First-principles data

Y2Sn2Se5 (space group P-3m1) | r2SCAN+rVV10 | bulk modulus 37 GPa
Ta3Mo(PO4)6 (space group R3) | r2SCAN+U | bulk modulus 63 GPa
Zr3Co2AuAl3 (space group P-62m) | DFT (r2SCAN) | bulk modulus 140 GPa
HfMnIrRh (space group F-43m) | PET-OMat-S (machine-learned potential) | bulk modulus 179 GPa
ScVO4 (space group Cmcm) | DFT-PBEsol | bulk modulus 88 GPa; vs observed: ScVO4 (zircon, I41/amd): bulk modulus = 178 GPa (300 K, high-pressure powder XRD)
RbTi2(PO4)3 (space group R-3c) | PET-OMAD, Reuss's bound at 300 K, on a structure that the potential relaxed and DFT didn't | bulk modulus 113 GPa; vs observed: bulk modulus = 104 GPa (R-3c, single crystal, high-pressure single-crystal XRD)
SrMn2Sb2 (space group P-3m1) | r2SCAN+rVV10 | bulk modulus 46 GPa
La3Co8 (space group Im-3m) | DFT (r2SCAN) | bulk modulus 87 GPa
Sc6Sn2N (space group Fm-3m) | DFT (r2SCAN) | bulk modulus 87 GPa
Ca2Pt3GaSi4 (space group P-4m2) | DFT (r2SCAN) | bulk modulus 124 GPa
MgZn2Hg3S5Se (space group Cm) | DFT-PBEsol | bulk modulus 63 GPa
C9H16B9CoP2 (space group P-1) | r2SCAN+rVV10 | bulk modulus 11 GPa
ordered InP0.4As0.6 (space group C2) | PET-MAD-S 1.6 (machine-learned potential) | bulk modulus 59 GPa
TaVW3 (space group Cmcm) | DFT (r2SCAN) | bulk modulus 269 GPa
Hf3SnO8 (space group P-43m) | DFT (r2SCAN) | bulk modulus 246 GPa
Y6AlS5 (space group C2/m) | DFT (r2SCAN) | bulk modulus 84 GPa